First-principles data

When orthorhombic MgZr3N (Cmcm) is calculated with DFT (r2SCAN), the formation energy per atom is -0.80 eV per atom. When orthorhombic niobium dioxide (Cmcm) is calculated with optB88-vdW (remark: doubtful: it includes the strain energy of another functional's geometry), the formation energy per atom is -2.67 eV per atom. When NbO2 (I41/a) is measured, the formation enthalpy is -796 kJ/mol (298 K, thermochemical tables). We ran DFT (r2SCAN) on tetragonal HfNi2ZnAl4 (I4/mmm) and found that its formation energy per atom is -0.53 eV per atom. We ran revTPSS on cubic Y6Al2C (Fm-3m) (remark: doubtful: it includes the strain energy of another functional's geometry) and found that its formation energy per atom is -0.37 eV per atom. We ran DFT (r2SCAN) on hexagonal Mg4P6N12Te (P63mc) and found that its formation energy per atom is -0.78 eV per atom. We ran hybrid DFT (HSE06) on rhombohedral BaHgZn2 (R3m) and found that its formation energy per atom is -0.25 eV per atom. When orthorhombic Rb2LiCuSeS (Pmm2) is calculated with rev-vdW-DF2, the formation energy per atom is -0.95 eV per atom. When Fe3Sn2Ge3 (P-1) is calculated with DFT (r2SCAN), the formation energy per atom is 0.24 eV per atom. When hexagonal ScPdSn (P-62m) is calculated with DFT (r2SCAN), the formation energy per atom is -0.88 eV per atom. We ran vdW-DF-cx on orthorhombic Zn2GaNO2 (Cmc21) and found that its formation energy per atom is -1.40 eV per atom. We ran DFT (r2SCAN) on tetragonal tritin tetroxide (P42/mbc) and found that its formation energy per atom is -1.57 eV per atom. We ran DFT (PBEsol) on hexagonal La3Pt2CuIn3 (P-62m) and found that its formation energy per atom is -0.81 eV per atom.